| Compound | Symmetry | System | Functional | Volume [Å³/atom] | experiment |
|---|---|---|---|---|---|
| Cu4 Na1 Sb2 | R-3m, #166 | - | r2SCAN | 18.9 | - |
| La5 O12 Sn2 | C2/m, #12 | - | r2SCAN | 15.9 | - |
| F2 N1 Re1 Se1 Y1 | P-1, #2 | - | r²SCAN+rVV10 | 14.6 | - |
| Zr4SeS | C2/m | - | r2SCAN | 21.2 | - |
| Ba1 Ge2 Mg2 | I4/mmm, #139 | - | rVV10 | 25.5 | volume 24.71 Å³/atom (diffraction) |
| Fr1 Sn1 Te3 | P-1, #2 | - | PET-MAD-S 1.6 (machine-learned potential) | 45.2 | - |
| Pt1 Sn1 Y1 | P-62m, #189 | - | r2SCAN | 21.6 | - |
| Ca1 I6 Rb1 Sb1 | P312, #149 | - | r2SCAN | 48.7 | - |
| F7 I1 | Aea2, #41 | - | r²SCAN+rVV10 | 13.8 | - |
| Cu1 Nd2 O4 | Cmce, #64 | - | r2SCAN | 13.1 | Cu1 Nd2 O4 (I4/mmm): volume 13.45 Å³/atom (20 K, diffraction) |
| Mo7 Ta1 | P4/mmm, #123 | - | EAM (force field) | 15.8 | - |
| Ba2 Cu1 In1 S4 | P21/m, #11 | - | r2SCAN | 26.1 | - |
| Al1 B1 N2 | P-4m2, #115 | (110) in-plane biaxial strain of +1.5% | LDA | 8.0 | - |
| Ca1 La2 Mo1 O6 | P21/c, #14 | - | r²SCAN+U | 14.1 | - |
| Au9CuAg2 | Cmmm | at 16 GPa | r2SCAN | 15.6 | - |
| Ag3 Cd2 Cu1 Ge2 S2 Te6 | P1, #1 | pressure: 2 GPa | HSE06 | 27.8 | - |